GGA-PBEsol predicts that ScTi4CoPd14 (P4/mmm) has an atomic volume of 14.4 Å³/atom.
PET-MAD-S 1.6 (machine-learned potential) predicts that Ba2Cu2In (Immm) has an atomic volume of 28.1 Å³/atom.
r²SCAN predicts that Li2HgSiS2Se2 (Fmm2) has an atomic volume of 22.3 Å³/atom.
r²SCAN predicts that Cu2GaF6 (Pnnm) has an atomic volume of 12.6 Å³/atom.
r²SCAN gives La3TaO7 (Cmmm) an atomic volume of 15.4 Å³/atom.
HSE gives Mn5Fe3N2 (I4/mmm) an atomic volume of 12.6 Å³/atom.
r²SCAN predicts that Ba2AuGa3Sn4 (P-4m2) has an atomic volume of 27.0 Å³/atom.
PET-MAD-S 1.6 (machine-learned potential) predicts that La2ZnCd (Pmm2) has an atomic volume of 27.8 Å³/atom.
rev-vdW-DF2 predicts that ordered ZrS1.5Se0.5 (Pm) has an atomic volume of 23.1 Å³/atom.
r²SCAN gives W2NiAl3 (R-3m) an atomic volume of 13.6 Å³/atom.
r²SCAN predicts that Zr7TaN8 (P6_3/mmc) has an atomic volume of 11.9 Å³/atom.
r²SCAN gives Ti2Pt2Ni2InAl (P-4m2) an atomic volume of 14.7 Å³/atom.
GGA-PBEsol predicts that SrCd2O3 (Immm) has an atomic volume of 14.9 Å³/atom.
r²SCAN predicts that ZrNiRhAu (Pmmm) has an atomic volume of 15.3 Å³/atom.
r²SCAN predicts that BaPdO3 (P6_3/mmc) has an atomic volume of 14.8 Å³/atom.
r²SCAN gives Ca7Au3 (Pbca) an atomic volume of 31.2 Å³/atom. In experiments on it, the volume is 31.17 Å³/atom (diffraction).